Simulation summary

Na2BaNpCl8 (P2/m); r2SCAN+rVV10 shifted to the HSE06 gap; computed absorption onset relative to the band gap: 0.99 eV; E$_{onset}$ (direct absorption, α = 10/μm): 5.72 eV; 589 nm absorption coefficient due to k-conserving transitions: 0.00 per μm; photovoltaic efficiency limit of a 0.5 μm film from direct optical transitions: 2.9 %
MgIrO4 (P21/c), 193Ir Mössbauer spectrum; DFT (r2SCAN); Ir Mössbauer shift δ (w.r.t. Ir metal): 0.61 mm/s
C1 Ge1 Sn1 Y4 (Cmcm); DFT (r2SCAN); total solar absorptance of an opaque surface: 55 %; visible light transmittance of a 10 nm film: 28 %; width of the hyperbolic region: 0.00 eV; mean imaginary dielectric constant ε₂ due to interband transitions at wavelengths of 800 to 2500 nm: 18
As2 Na1 Sn2 (R$\bar{3}$m); DFT (r2SCAN); a: 4.027 Å; unit cell dimension c: 27.65 Å; calculated density: 5.263 g/cc; mean nearest-neighbor separation: 2.769 Å; vs measured: a = 4.004, c = 27.594 Å (trigonal layered, SnAs bilayers, hexagonal setting, powder XRD)
Cr1 F6 Mg1 Rb2 (I4/mmm); r2SCAN+U; magnetisation μ$_{0M}$: 0.33 T
Lu3CuO6 (P-1); hybrid DFT (HSE06); E$_f$: -2.9 eV per atom
Cu3 O4 S4 Y4 (I$\bar{4}$2m); DFT (r2SCAN); CIELAB lightness L*: 46; redness (a*): 5; CIE 1976 b* coordinate: -6; CIE 1976 a,b chroma: 8
Mn1 Pd11 (Immm), biaxially strained by +1.6% in the (001) plane; DFT (PBEsol) (remark: not the ground state); electronic density of states near the Fermi level (within about 0.4 eV): 1.458 states/eV per atom; spin polarization around the Fermi energy: 7.67 %; largest local magnetic moment (spin contribution): 3.903 Bohr magnetons; E$_{strained}$ − E$_{unstrained}$: 3.376 meV per atom; avg. in-plane stress (+ = tension): 2.305 GPa
Cr2 Mo3 V7 (I4/mmm); DFT (r2SCAN); atomic volume: 14 A^3/atom
Mg1 Se1 (P6$_3$/m); r2SCAN+rVV10; K/G: 3.62; longitudinal speed of sound: 4.33 km s⁻¹; transverse sound velocity: 1.95 km s⁻¹; average sound velocity: 2.19 km s⁻¹; Debye temp.: 207 K; minimum lattice thermal conductivity κ$_{min}$: 0.46 W m⁻¹ K⁻¹
Cu2InGaS4 (I-4), +1.8% shear strain between [001] and [110]; DFT (r2SCAN); lowest optical phonon frequency at Γ (imaginary shown as negative): 75.91 cm-1
YAg4Ga2 (Cmmm); DFT (r2SCAN); elastic stiffness constant C$_{11}$: 100 GPa; elastic stiffness constant C$_{12}$: 92.3 GPa; elastic stiffness constant C$_{13}$: 82.5 GPa; elastic stiffness constant C$_{22}$: 114 GPa; elastic stiffness constant C$_{23}$: 84.6 GPa; elastic stiffness constant C$_{33}$: 104 GPa
Rb2ZnGeSe4 (P4/nbm); WC; computed E$_g$ (direct): 1.470 eV
dysprosium gallium garnet (Dy$_3$Ga$_5$O$_{12}$); B3LYP (remark: of the electrons alone, at long wavelengths); refractive index (RI): 1.92; birefringence: 0.000
RbTl2CdBr5 (I4/mcm); r2SCAN+rVV10; V$_{zz}$ at the Cd nucleus: -3.14 ×10²¹ V/m²; η$_Q$(Cd): 0.00
Ag2TiO3 (C2/c); r2SCAN shifted to the HSE06 gap; computed absorption onset relative to the band gap: 0.46 eV; E$_{onset}$ (direct absorption, α = 10/μm): 3.64 eV; 589 nm absorption coefficient due to k-conserving transitions: 0.00 per μm; photovoltaic efficiency limit of a 0.5 μm film from direct optical transitions: 4.7 %
In1 La2 Si1 (Amm2); DFT (r2SCAN); logarithmic volume derivative of the magnetic moment: 0.13; B: 59.0 GPa
Al1 Mg2 Ni2 (Immm); DFT (r2SCAN); shortest Ni–Al distance: 2.35 Å; shortest Mg–Ni distance: 2.69 Å
S2 W1 (P6$_3$/mmc); HSE06+D3; net spin moment: 0.0 μ_B/atom
I1 O8 Rb3 Sr3 (R$\bar{3}$m); DFT (r2SCAN); shortest I–O distance: 1.91 Å; shortest Sr–O distance: 2.42 Å; shortest Rb–O distance: 2.90 Å
Cl5 Hg2 U1 (I4/mmm); r2SCAN+rVV10; E$_f$: -1.5 eV per atom
1L-Mo$_{0.75}$W$_{0.25}$Te$_2$/1L-PtS$_2$; r2SCAN+rVV10; binding energy per unit area: 15.9 meV/Å^2; vertical distance between the layers: 3.61 Å; interfacial dipole step ΔV: -0.153 eV
CaV2Al20 (Fd-3m); DFT (r2SCAN); σ$_{abs}$/V for a small spherical nanoparticle in water at λ = 400–700 nm: 8.9 μm²/μm³; σ$_{abs}$/V for a small spherical nanoparticle in water at λ = 700–1350 nm: 2.5 μm²/μm³
apatite-type NaSr$_3$Y(PO$_4$)$_3$F (P$\bar{3}$); hybrid DFT (HSE06); computed minimum direct band gap: 7.32 eV; computed band gap with SOC: 7.28 eV
RbTmP4O12 (P21/c), Mg on Tm's site; r2SCAN with HSE06 band edges (remark: further charges may be stable); 0–0 transition energy for electron capture starting from charge state 0: 5.52 eV; structural relaxation energy after a defect of charge 0 captures an electron: 1.88 eV; average phonon energy for electron capture in charge state 0: 86 meV; lower-bound Huang-Rhys factor for capture of an electron by the defect with charge 0: 21.8; classical energy barrier to non-radiative electron capture by the defect in charge state 0: 1.76 eV; luminescence band maximum for radiative capture of an electron by the defect with charge 0: 3.64 eV
Ag1 Au2 Cu1 Mg2 Zr2 (P$\bar{4}$m2); DFT (r2SCAN); imaginary part of the interband dielectric function at 0.5 eV: 42; imaginary part of the interband dielectric function at 0.75 eV: 47; imaginary part of the interband dielectric function at 1 eV: 35; imaginary part of the interband dielectric function at 1.25 eV: 28; imaginary part of the interband dielectric function at 1.5 eV: 20; imaginary part of the interband dielectric function at 2 eV: 15
Mn1 O6 Pt1 Te1 (P$\bar{3}$1c); r2SCAN+U; θ$_{CW}$: -38 K
ordered AuGaSe$_{1.5}$S$_{0.5}$ (C2); r2SCAN shifted to the HSE06 gap; computed absorption onset relative to the band gap: 0.18 eV; E$_{onset}$ (direct absorption, α = 10/μm): 2.92 eV; 589 nm absorption coefficient due to k-conserving transitions: 0.00 per μm; photovoltaic efficiency limit of a 0.5 μm film from direct optical transitions: 12.5 %
In1 S4 Sc2 (Fd$\bar{3}$m); DFT (r2SCAN); real permittivity ε′ at 633 nm: 3.4; imaginary dielectric function ε$_2$(633 nm): 2.3
B4 Cr1 W3 (Amm2); DFT (r2SCAN); Cr local moment: 1.83 Bohr magnetons
CsK2Rb2F5 (C2/m); HSE06+BSE; binding energy E$_{bind}$ of the lowest momentum-direct exciton: 1.305 eV; energy of the lowest optically active exciton: 6.463 eV; 589 nm refractive index with excitonic contributions included: 1.498
Cu1 In1 Sn1 (P4$_2$/mmc); vdW-DF3-opt1 (remark: doubtful: it includes the strain energy of another functional's geometry); E$_f$: 0.0 eV per atom